Calculations on NiO₃Sr (No. 166) with PBEsol+DMFT yield a Sommerfeld coefficient of 2.165 mJ/(mol K²).
With PBEsol+DMFT, we obtain for lacunar spinel V4GaSe8 (F-43m) a Sommerfeld coefficient of 68.00 mJ/(mol K²).
With DFT (r2SCAN), we obtain for Mo₃Ti₂V₂ (No. 12) an E_hull of 45 meV per atom, a crystal binding energy relative to isolated atoms of 5.16 eV/atom, a D(EF) of 0.91 per eV per atom, a γ_bare of 15.05 mJ/(mol K²) and a crystallographic density Dx of 7.51 g/cc.
Calculations on Ca₄Ga₅Sc (No. 123) with DFT (r2SCAN) yield an E_hull of 55 meV per atom, a crystal binding energy relative to isolated atoms of 3.16 eV/atom, a D(EF) of 0.42 per eV per atom, a γ_bare of 9.9 mJ/(mol K²) and a crystallographic density Dx of 4.00 g/cc.
Calculations on Hf₂Se₁₀VZr₂ (No. 12) with PBEsol+DMFT yield a Sommerfeld coefficient of 65.00 mJ/(mol K²).
Calculations on Ag₂CuSbSe₄ (No. 121) with r²SCAN+rVV10 yield an E_hull of 58 meV per atom, a crystal binding energy relative to isolated atoms of 3.14 eV/atom, a D(EF) of 0.12 per eV per atom, a γ_bare of 2.32 mJ/(mol K²), a crystallographic density Dx of 5.88 g/cc and a SOC-corrected formation energy of -0.130 eV/atom.
Calculations on Ge₄La₂NiRh (No. 38) with DFT (r2SCAN) yield an E_hull of 1 meV per atom, a crystal binding energy relative to isolated atoms of 5.05 eV/atom, a D(EF) of 0.46 per eV per atom, a γ_bare of 8.72 mJ/(mol K²) and a crystallographic density Dx of 7.57 g/cc.
Calculations on ZrTiB4 (Immm) with PBEsol+DMFT yield a Sommerfeld coefficient of 1.704 mJ/(mol K²).
Calculations on VPd5 (Cmmm) with PBEsol+DMFT yield a Sommerfeld coefficient of 32.730 mJ/(mol K²).
Calculations on La2CoCuN (P4/mmm) with DFT (r2SCAN) yield an E_hull of 114 meV per atom, a crystal binding energy relative to isolated atoms of 4.83 eV/atom, a D(EF) of 0.60 per eV per atom, a γ_bare of 7.10 mJ/(mol K²) and a crystallographic density Dx of 6.96 g/cc.
Experiment gives LaRhSn (P-62m) a Sommerfeld coefficient of 11.16 mJ/(mol K²) (from the heat capacity, on a single crystal). Calculations on LaRhSn (No. 62) with DFT (r2SCAN) yield an E_hull of 0.0 meV per atom, a crystal binding energy relative to isolated atoms of 5.14 eV/atom, a D(EF) of 0.29 per eV per atom, a γ_bare of 2.04 mJ/(mol K²), a crystallographic density Dx of 8.58 g/cc and a SOC-corrected formation energy of -0.931 eV/atom.
With DFT (r2SCAN), we obtain for Ca₁₂LaSr₃ (No. 123) an E_hull of 26 meV per atom, a crystal binding energy relative to isolated atoms of 2.12 eV/atom, a D(EF) of 1.03 per eV per atom, a γ_bare of 38.7 mJ/(mol K²) and a crystallographic density Dx of 2.01 g/cc.
When La2GeS5 (monoclinic, P21/c) is measured, the density is 4.45 g/cm³. With DFT (r2SCAN), we obtain for La2GeS5 (Pbam) an E_hull of 120 meV per atom, a crystal binding energy relative to isolated atoms of 4.96 eV/atom, a D(EF) of 0.04 per eV per atom, a γ_bare of 0.80 mJ/(mol K²) and a crystallographic density Dx of 4.85 g/cc.
Calculations on B₂HfTaW (No. 127) with r²SCAN, harmonic, at constant volume yield a harmonic vibrational heat capacity at 298 K calculated with r2SCAN of 100.0 J/(mol K).
With DFT (r2SCAN), we obtain for BaPd4CuSb2 (R-3m) an E_hull of 101 meV per atom, a crystal binding energy relative to isolated atoms of 3.95 eV/atom, a D(EF) of 0.60 per eV per atom, a γ_bare of 11.20 mJ/(mol K²), a crystallographic density Dx of 8.72 g/cc and a SOC-corrected formation energy of -0.518 eV/atom.
Calculations on FGeLa (No. 63) with DFT (r2SCAN) yield an E_hull of 0.0 meV per atom, a crystal binding energy relative to isolated atoms of 5.40 eV/atom, a D(EF) of 0.20 per eV per atom, a γ_bare of 1.38 mJ/(mol K²) and a crystallographic density Dx of 6.43 g/cc.
With DFT (r2SCAN), we obtain for PPdSm (No. 194) an E_hull of 0.0 meV per atom, a D(EF) of 0.31 per eV per atom, a γ_bare of 2.16 mJ/(mol K²) and a crystallographic density Dx of 8.14 g/cc.
With DFT (r2SCAN), we obtain for La₃PdPt₂Sn₃ (No. 189) an E_hull of 0.0 meV per atom, a crystal binding energy relative to isolated atoms of 5.22 eV/atom, a D(EF) of 0.34 per eV per atom, a γ_bare of 7.20 mJ/(mol K²), a crystallographic density Dx of 9.77 g/cc and a SOC-corrected formation energy of -1.095 eV/atom.
Calculations on L12 GeNi₃ ((111) in-plane biaxial strain of -4.5%) with PBEsol+DMFT yield a Sommerfeld coefficient of 7.564 mJ/(mol K²).
Calculations on AsS₂Sc₃ (No. 71) with DFT (r2SCAN) yield an E_hull of 7 meV per atom, a crystal binding energy relative to isolated atoms of 5.43 eV/atom, a D(EF) of 0.46 per eV per atom, a γ_bare of 6.54 mJ/(mol K²) and a crystallographic density Dx of 4.07 g/cc.
With DFT (r2SCAN), we obtain for AgGa₃Sr (No. 107) an E_hull of 21 meV per atom, a crystal binding energy relative to isolated atoms of 3.04 eV/atom, a D(EF) of 0.33 per eV per atom, a γ_bare of 3.90 mJ/(mol K²) and a crystallographic density Dx of 6.30 g/cc.
With DFT (r2SCAN), we obtain for Na2C2O4 (P21/c) a vibrational entropy S_vib at T = 50 K of 10.4 J/(mol K), a vibrational entropy S_vib at T = 100 K of 43.2 J/(mol K), a vibrational entropy S_vib at T = 200 K of 105.6 J/(mol K), a vibrational entropy S_vib at T = 298 K of 153.6 J/(mol K), a vibrational entropy S_vib at T = 600 K of 258.4 J/(mol K) and a vibrational entropy S_vib at T = 1000 K of 348.8 J/(mol K).
Calculations on CeHN₂U (No. 129) with DFT (r2SCAN) yield an E_hull of 7 meV per atom, a crystal binding energy relative to isolated atoms of 5.66 eV/atom, a D(EF) of 0.73 per eV per atom, a γ_bare of 8.55 mJ/(mol K²), a crystallographic density Dx of 9.87 g/cc and a SOC-corrected formation energy of -1.408 eV/atom.
Calculations on In₂Mg₅Zn (No. 139) with DFT (r2SCAN) yield an E_hull of 70 meV per atom, a crystal binding energy relative to isolated atoms of 1.91 eV/atom, a D(EF) of 0.33 per eV per atom, a γ_bare of 6.24 mJ/(mol K²) and a crystallographic density Dx of 4.04 g/cc.